With GW (G0W0@PBEsol), we obtain for rocksalt magnesia ((110)-plane biaxial strain: -1%) a computed minimum direct band gap of 7.362 eV. In the lab, unstrained MgO (rock salt, Fm-3m) shows a band gap of 7.83 eV.
With PBE, we obtain for zinc-blende AlP (F-43m) (+1.2% biaxial strain in the (001) plane) a computed minimum direct band gap of 3.090 eV. Experiment gives unstrained AlP (zincblende, F-43m) a smallest direct gap of 3.63 eV (4 K, optical).
Calculations on ScInN2 (P4/mmm, tetragonal) (shear strain of +5.4% between the [001] and [110] directions) with GW (G0W0@PBE) yield a computed minimum direct band gap of 0.980 eV.
With GW (G0W0@PBE), we obtain for AlBNP (P3m1) (at 2 GPa) a computed minimum direct band gap of 2.392 eV.